Crystal, Symmetry, System, Theory, Remark, Result, measured
Li3Sn2Cl7, Cmc21, 119Sn Mössbauer spectrum, r²SCAN, -, "δIS (Sn, rel. to CaSnO₃ or SnO₂) 4.07 mm/s; Sn quadrupole splitting 0.72 mm/s; Sn-site Vzz -8.67 ×10²¹ V/m²; electric field gradient asymmetry η at the tin nucleus 0.16", -
SrMgIn₂, Pnma, -, r²SCAN, -, elastic stiffness constant C11 62.5 GPa; elastic stiffness constant C12 26.2 GPa; elastic stiffness constant C13 19.0 GPa; elastic stiffness constant C22 71.1 GPa; elastic stiffness constant C23 28.3 GPa; elastic stiffness constant C33 73.1 GPa, -
ZrMn2P2, I4/mmm, -, GGA-PBEsol, -, a-axis lattice constant 3.796 Å; cell length c 8.999 Å; density ρ 6.737 g/cm³; average nearest-neighbor distance ⟨dNN⟩ 2.336 Å; smallest interatomic separation 2.189 Å, -
Zr₅Sb₃N, P6₃/mcm, -, r²SCAN, with spin-orbit coupling, ΔE vs. competing phases 31 meV atom⁻¹, -
Al2SbAs, I-42d, -, r²SCAN+rVV10 and r²SCAN, -, frequency ω of the strongest infrared-active mode 342 1/cm; intensity of the strongest infrared line 695 km/mol; total integrated IR intensity 1176 km/mol; wavenumber of the highest-lying longitudinal polar phonon 371 1/cm, -
Cs₃P₂, C2/c, -, r²SCAN+rVV10, -, total magnetic moment per atom 0.2 Bohr magnetons per atom, -
IrNi₄CuAl₄, Cm, under biaxial strain of +1.5% in the (100) plane, GGA-PBEsol, -, longest Cu–neighbour distance in the first coordination sphere 2.728 Å; out-of-plane strain ε⊥ for the (100) orientation -1.477 %, -
NaYS₂, R3̄m, -, r²SCAN, -, wavenumber of the highest-lying longitudinal polar phonon 332 1/cm, -
Co₂Hf₂NbN₅, Cmc2₁, -, r²SCAN, -, largest atomic magnetic moment 1.93 μ_B; Js 0.00 T; energy by which FM order is favored over the best competing order -43 meV per magnetic atom, -
InAl₄NAs₄, Imm2, -, GGA-PBEsol, doubtful, average electronic part of the relative permittivity 11.34; directionally averaged long-wavelength refractive index 3.367, -
LiMgBeH₅, C2/c, -, HSE, -, calculated bandgap energy 4.9 eV, -
C₁₂H₁₁Cl₃CoN₆, P1̄, at 1 GPa, HSE06+D3(BJ), -, total magnetic moment per atom 0.1 Bohr magnetons per atom, -
3R β-CuSCN, R3m, "neutral C vacancy, C-rich", r²SCAN, -, E_f (unrelaxed) 4.15 eV; ΔM_net 2 μ_B, -
W₂MoAl₇Co, Cm, -, HISS, -, V/N 14 Å³ per atom, -
ZnInAsTe, R3m, "vacant As site, growth conditions giving the lowest defect formation energy", r²SCAN+rVV10 with HSE06 band edges, further charges may be stable, defect formation energy at mid-gap 2.01 eV, -
PdPtAuBi, F4̄3m, -, r²SCAN, -, calculated bandgap energy 0.0 eV, -
rocksalt LaP, Fm3̄m, "La 3d, reference: fcc lanthanum, in space group 225", r²SCAN, -, chemical shift of the core level 0.47 eV; ΔBE (initial-state contribution) -1.04 eV; final-state screening contribution to the chemical shift 1.50 eV, -
(101̄0)-oriented MgCuP surface, P6₃mc, thickness t = 6.8 Å, sX-LDA, -, calculated minimum direct energy gap 0.683 eV, -
Nb3Se5Cl7, P21/m, -, r²SCAN+rVV10, -, E_above_hull 5 meV atom⁻¹; crystal binding energy relative to isolated atoms 4.11 eV/atom; density ρ 4.10 g/cm³, -
La₂Ni₈Sb, Amm2, -, r²SCAN, -, "plasma frequency 2.26 eV; root-mean-square Fermi velocity 2.09 ×10⁵ m/s; ρλ 22.0 ×10⁻¹⁶ Ω m²; ωp,min 1.33 eV; ωp,max 2.78 eV; product of bulk resistivity and mean free path (ρ0λ) along the optimal axis 14.8 ×10⁻¹⁶ Ω m²", -
ZnGeN₂, R3̄m, -, GGA-PBEsol, doubtful, average electronic part of the relative permittivity 8.716; orientation-averaged phonon thermal conductivity at 300 K 6.014 W m-1 K-1; κ_lat ⊥ c at 300 K 7.150 W m-1 K-1; phonon thermal conductivity along the c-axis at 300 K 3.741 W m-1 K-1; average lattice thermal conductivity of the isotopically pure crystal at 300 K 6.109 W m-1 K-1; directionally averaged long-wavelength refractive index 2.952, "ZnGeN2 (alloy, P63mc): refractive index 2.35 (film, at 632.8 nm, rutile prism coupling)"
hexagonal close-packed Ni, -, -, r²SCAN, -, a-axis lattice constant 2.448 Å; cell length c 4.066 Å; density ρ 9.236 g/cm³; average nearest-neighbor distance ⟨dNN⟩ 2.448 Å, "a = 2.5, c = 4.09 Å (hexagonal, condensed from nickel vapour); Ni (α): density 8.9 g/cm³ (293 K)"
Pt2Ge5, C2/c, -, DFT-LDA, -, G 56 GPa; Young's modulus 148 GPa, -
Ca₂MnTa₂O₈, C2/c, -, r²SCAN+U, -, band gap pressure coefficient -48.5 meV/GPa; calculated derivative of the band gap with respect to ln V 5.47 eV; calculated aV (lowest direct gap) 5.54 eV; logarithmic derivative of the magnetic moment with respect to volume 0.12; bulk modulus 113 GPa, -